formula & symmetry & case & method & remark & result & measured \\
\hline
Sc3ZrRh & C2/m & - & r²SCAN & - & worst-axis resistivity scaling figure of merit ρ0 × λ 33.1 ×10⁻¹⁶ Ω m²; transport spin polarization Pt 8 % & - \\
Br8KPu2Tl & P2/m & - & r2SCAN+rVV10 & - & Pu spin moment magnitude (with SOC) 4.61 μ_B & - \\
Br6CsMoTl2 & P21/c & - & r2SCAN+U+rVV10 & - & E_f -1.14 eV atom⁻¹ & - \\
P63/mmc K3Bi(0001) with a P63/mmc Ti2GaC(0001) overlayer & - & - & r2SCAN+rVV10 & this method failed a lab check: work of separation & ideal work of separation 1.01 J/m^2 & - \\
Au2Na2Te4U & C2/m & - & r2SCAN+rVV10 shifted to the HSE06 gap & - & refractive index for 589 nm light polarised parallel to the b-axis 3.24; index of refraction for 589 nm light polarized perpendicular to the bc-plane 3.31; refractive index nc at 589 nm 3.59 & - \\
ZrCoPdZn & F-43m & - & r²SCAN & - & imaginary part of the dielectric constant due to interband transitions at 0.5 eV 63; imaginary part of the dielectric constant due to interband transitions at 0.75 eV 36; imaginary part of the dielectric constant due to interband transitions at 1 eV 27; imaginary part of the dielectric constant due to interband transitions at 1.25 eV 26; imaginary part of the dielectric constant due to interband transitions at 1.5 eV 22; imaginary part of the dielectric constant due to interband transitions at 2 eV 19 & - \\
Ca4Si7Zn & Fmm2 & - & linear response in r2SCAN & - & electron-phonon coupling constant λ 0.99 & - \\
CaRh2Sc & P4/mmm & - & r²SCAN & - & C11 172 GPa; C12 70.8 GPa; C13 70.2 GPa; C33 155 GPa; C44 39.4 GPa; C66 37.4 GPa & - \\
AgBaScSe3 & P21/m & vacancy on the selenium sublattice (V_Se), site 2e at 0.73 0.25 0.95 & r2SCAN+rVV10 with HSE06 band edges & further charges may be stable & luminescence band width at 300 K for capture of an electron by the defect with charge +2 0.38 eV & - \\
K2NaTlI4 & P2/m & neutral I vacancy (next to 3 K, 2 Na and 1 Tl), 32-atom cell, from the pure elements & optB88-vdW & doubtful: it includes the strain energy of another functional's geometry & E_form 4.53 eV & - \\
Cu2RuTi & F-43m & - & HSEsol & - & V/N 12.9 Å³/atom & - \\
Ti6Sn2N & Fm-3m & - & r²SCAN & - & rigidity modulus 39 GPa; modulus of elasticity in tension 106 GPa & - \\
Li2PtSi3 & P63/mmc & - & r²SCAN & - & average partial charge on lithium by Bader partitioning 0.88 e; average partial charge on platinum by Bader partitioning -1.82 e; average partial charge on silicon by Bader partitioning 0.02 e & - \\
Ir2PtTe6 & C2/m & - & r2SCAN+rVV10 & - & occupation n_5p per Te atom 4.0; occupied Te 5p band center relative to the Fermi level -4.15 eV & - \\
LuO4Y & Cm & - & r²SCAN & - & average on-site force constant of Lu 252 N/m; average on-site force constant of Y 261 N/m; average on-site force constant of O 201 N/m & - \\
P-4m2 AlInAs2(112) [zincblende (110)] with a P6/mmm YSi2(10-10) overlayer, coincidence cell 2 & - & - & r2SCAN+rVV10 & this method failed a lab check: work of separation & ideal work of separation 0.884 J/m^2 & - \\
Ba4C2CuLiO10 & I-42m & +1.5% uniaxial strain along [100], other dimensions held & r²SCAN & - & total energy per atom referenced to zero strain 1.414 meV per atom; uniaxial stress σ (positive in tension) 2.108 GPa & - \\
NaO2Y & R-3m & (0001) face & r²SCAN & - & E_surf 0.90 J/m^2 & - \\
Mo4TaW & Cmmm & - & GGA-PBEsol & - & E_f -0.10 eV atom⁻¹ & - \\
C9H6FeO8 & P-1 & - & rVV10 & - & V/N 11.5 Å³/atom & volume = 11.81 Å³/atom (100 K, diffraction) \\
Ca9In3O2 & P-3m1 & - & r²SCAN & - & E_f -1.22 eV atom⁻¹ & - \\
Al2AsSb & P-4m2 & - & WC & - & V/N 25.9 Å³/atom & - \\
C12H8CuN6O7 & C2/c & - & r2SCAN+rVV10 & - & hole effective mass along the b axis 32 m_0 & - \\
I41md NbP(101) with a Pm-3m YB6(111) overlayer & - & - & r2SCAN+rVV10 & - & ideal work of separation 1.96 J/m^2; minimum interfacial distance 1.90 Å; contact potential difference Φ(YB6) − Φ(NbP) -0.44 eV & - \\